orthorhombic Ta$_{2}$Pt$_{3}$ in Cmcm, #63 | r²SCAN | calculated energy band gap: 0.0 eV
monoclinic Tl$_{2}$HgCdInTa$_{3}$O$_{14}$ in C2/m, #12 | DD-RSH-CAM with spin-orbit coupling | calculated energy band gap: 2.4 eV
monoclinic Sr$_{2}$LuWO$_{6}$ in C2/m, #12 | HSE12 | calculated energy band gap: 0.0 eV
trigonal TiNbNi$_{2}$Cu$_{2}$ in P$\bar{3}$m1, #164 | r²SCAN | calculated energy band gap: 0.0 eV
tetragonal Ba$_{2}$FeInO$_{6}$ in P4/mmm, #123 | HSE | calculated energy band gap: 0.0 eV
rhombohedral In$_{5}$P$_{2}$As$_{3}$ in R3m, #160 | r2SCAN+rVV10 | calculated energy band gap: 0.4 eV; vs experiment: In5P2As3 (alloy, F-43m): band gap = 0.79 eV (film, 77 K, photoluminescence)
trigonal BaBe$_{2}$P$_{2}$ in P$\bar{3}$m1, #164 | HSE | calculated energy band gap: 0.6 eV
orthorhombic Pb$_{5}$Se$_{3}$Te$_{2}$ in Immm, #71, (010) face, 9.4 Å thin film | HSE | calculated energy band gap: 1.1 eV